Calculated properties

compound  symmetry  system  method  volume per atom [Å³ per atom]  measured
cubic MgZr<sub>3</sub>N  Pm-3m  -  hybrid DFT (HSE06)  18  -
orthorhombic Ag<sub>7</sub>Au<sub>3</sub>In<sub>2</sub>  Cmmm  -  DFT (r2SCAN)  20  -
orthorhombic NiGa<sub>2</sub>Al<sub>6</sub>  Immm  -  DFT (r2SCAN)  17  -
tetragonal V<sub>2</sub>Co<sub>3</sub>  I4/mmm  -  AM05  11  -
rhombohedral GeSi<sub>7</sub>  R-3m  -  WC  21  -
SiGe  P21  -  GFN1-xTB (tight binding)  21  -
rhombohedral YMoN<sub>3</sub>  R3c  -  DFT (r2SCAN)  12  -
orthorhombic Cs<sub>2</sub>TiTeS<sub>2</sub>  Cmcm  -  r2SCAN+rVV10  33  -
orthorhombic Ti<sub>4</sub>CuGa  Cmmm  -  DFT (r2SCAN)  16  -
Sc3PdAl12  P4/mmm  -  DFT (r2SCAN)  17  -
MoW3N8  P-6m2  -  DFT-PBEsol  9  -
HfAg4  I4/m  -  DFT (r2SCAN)  18  -
LaHfBiO6  P312  -  hybrid DFT (HSE06)  15  -
tetragonal Ba<sub>5</sub>Ca<sub>2</sub>  I4/mmm  -  DFT (r2SCAN)  59  -
cubic CsInH<sub>4</sub>  F-43m  -  DFT (LDA)  19  -
tetragonal Ba<sub>3</sub>Ge<sub>4</sub>  P4<sub>2</sub>/mnm  -  DFT-PBEsol  30  volume = 31.93 Å³/atom (diffraction)
orthorhombic Mn<sub>2</sub>Co<sub>3</sub>NiAu<sub>2</sub>N  Fmm2  -1.5% (001) biaxial strain  DFT-PBEsol  11  -
Hf8Ti2FeSb5  I422  -  DFT (r2SCAN)  20  -
cubic Ba<sub>2</sub>ZnSeO<sub>6</sub>  Fm-3m  ε_[001] = -1.2%, uniaxial  DFT-PBEsol  13  -
Mg2RhGe2  P4/mbm  -  DFT (r2SCAN)  17  -
orthorhombic AgSi  Immm  -  HSEsol  17  -
tetragonal LiCuNp<sub>2</sub>O<sub>2</sub>Se<sub>2</sub>  P-4m2  -  DFT (r2SCAN)  17  -
tetragonal Rb<sub>2</sub>TeF<sub>4</sub>Br<sub>2</sub>  I4/mmm  -  hybrid DFT (HSE06)  29  -
orthorhombic Ca<sub>2</sub>PtP  Amm2  -  DFT (r2SCAN)  23  -
tetragonal Hf<sub>3</sub>ZrC<sub>2</sub>N<sub>2</sub>  P4/mmm  -  hybrid DFT (HSE06)  12  -
trigonal Mg<sub>2</sub>SiO<sub>4</sub>  P-3m1  -  DFT (r2SCAN)  10  Mg2SiO4 (Pnma): volume = 10.33 Å³/atom (298 K, diffraction)
rhombohedral Ni<sub>2</sub>PdSi<sub>4</sub>  R-3m  -  DFT (r2SCAN)  14  -
orthorhombic VPt<sub>2</sub>Sb<sub>3</sub>  Imm2  -  r2SCAN+rVV10  21  -
tetragonal LaAlSn<sub>2</sub>  P4/mmm  -  DFT (r2SCAN)  26  -
hexagonal Nb<sub>3</sub>CN<sub>2</sub>  P-62m  -  DFT (r2SCAN)  11  -
tetragonal ZrNbCu  P4/nmm  -  DFT (r2SCAN)  18  -
hexagonal GdGa<sub>2</sub>  P6/mmm  -  DFT (r2SCAN)  21  volume = 21.30 Å³/atom (diffraction)